Simulation summary

According to HSE06 with spin–orbit coupling, tetragonal Zr$_{3}$Pd$_{4}$Bi$_{2}$Sb$_{2}$ (I-42m) has a thermoelectric power of the undoped crystal at 600 K of -101 μV/K and a thermoelectric power of the undoped crystal at 900 K of -103 μV/K.
At the r²SCAN shifted to the HSE06 gap level, orthorhombic Cu(O$_{2}$)F (Pmn2$_{1}$) shows an a-axis refractive index at 589 nm of 2.55, a n$_{b}$(589 nm) of 3.25 and a refractive index at 589 nm for light polarized along c of 1.81.
According to HSE06 hybrid DFT, triclinic AgBiP$_{2}$S$_{6}$ (P-1) (remark: it relaxed far from the starting structure) has a theoretical smallest direct gap of 2.34 eV. When it is measured, the band gap is 1.7 eV (powder, 295 K, diffuse reflectance).
According to r2SCAN meta-GGA, NbIr3 (Pm-3m) has a volume of 14.9 Å^3/atom. In experiments on it, the volume is 14.72 Å³/atom (diffraction).
According to r²SCAN with HSE06 band edges, O-site N in orthorhombic Mg$_{2}$ZnO$_{3}$ (Cmc2$_{1}$) (Wyckoff site 4a, (x, y, z) = (0, 0.33, 0.89), atomic chemical potentials minimizing the defect formation energy) has a formation energy E$_{f}$ of the defect with charge +2 for a Fermi level at the top of the valence band of 1.94 eV, a formation energy E$_{f}$ of the defect with charge 0 for a Fermi level at the top of the valence band of 3.01 eV and a formation energy E$_{f}$ of the defect with charge -1 for a Fermi level at the top of the valence band of 5.59 eV.
At the r²SCAN with spin-orbit coupling in second variation level, rhombohedral Ta$_{2}$Mn$_{3}$Co (R-3m) shows a r2SCAN orbital moment on the atom with the largest magnetic moment of -0.007 μ_B.
According to r2SCAN meta-GGA, monoclinic Mg$_{2}$Ir$_{2}$Ge$_{3}$ (C2/m) has an average Bader volume of Mg of 6.1 Å^3, an average Bader volume of Ir of 26.3 Å^3 and an average Bader volume of Ge of 17.6 Å^3.
According to r2SCAN meta-GGA, Y2CoB10 (Pbam) has a formation energy from the elements of -0.57 eV/atom.